Crystal & Space group & Case & Method & Result \\
\hline
cubic Cr₄FeNiS₈ & F4̄3m & - & r2SCAN & solar absorptance αs (opaque) 67 %; fraction of daylight transmitted by a 10-nm-thick film 49 %; absorptive part ε2 of the interband dielectric function averaged from 800 to 2500 nm 12 \\
Ru2Al3 & I4/mmm & pH: 7 & a Pourbaix diagram (r²SCAN, with tabulated energies of ions and oxides) & Pourbaix decomposition energy at pH 7 and 1.23 V 5.25 eV atom⁻¹; fraction of non-O, non-H atoms dissolved or released as gas at pH 7 and 1.23 V 0.00 %; volume ratio of oxygen-containing solid products to the parent phase at pH 7 and 1.23 V 3.0 \\
rhombohedral GaRe₂C & R3m & - & PBEsol & volume 12.3 Å³ per atom \\
orthorhombic Nb₂LaC₃ & Immm & - & r2SCAN & E_hull (compound itself excluded from the hull) 42 meV/atom; D(EF) 0.31 per eV per atom \\
rhombohedral CdCN₂ & R3̄m & H in an interstitial position, at the allowed chemical potentials that minimize its formation energy & r²SCAN with HSE06 band edges & defect formation energy of the +1 charge state for EF at the valence band edge -0.02 eV; defect formation energy of the 0 charge state for EF at the valence band edge 3.00 eV; defect formation energy of the -1 charge state for EF at the valence band edge 4.03 eV \\
orthorhombic ScCuBaTeSe₂ & Cmcm & - & r²SCAN+rVV10 & average Bader volume of Ba 27.0 Å^3; average Bader volume of Cu 14.3 Å^3; average Bader volume of Sc 11.3 Å^3; average Bader volume of Te 36.3 Å^3; average Bader volume of Se 33.8 Å^3 \\
R3̄m BaSiF₆(101̄0) with a P2₁/c La₂SiO₅(100) overlayer & - & - & r²SCAN+rVV10 & work of interfacial separation 0.58 J/m2; minimum interfacial distance 2.62 Å; interface dipole barrier -1.07 eV \\
orthorhombic PdRb₂S₂ & Immm & - & r²SCAN+rVV10 & n(Rb 4p) per atom summed over filled states 6.0; occupied Rb 4p band centre relative to the VBM -11.12 eV; n(Pd 4d) per atom summed over filled states 9.0; occupied Pd 4d band centre relative to the VBM -2.42 eV; n(S 3p) per atom summed over filled states 4.9; occupied S 3p band centre relative to the VBM -2.32 eV \\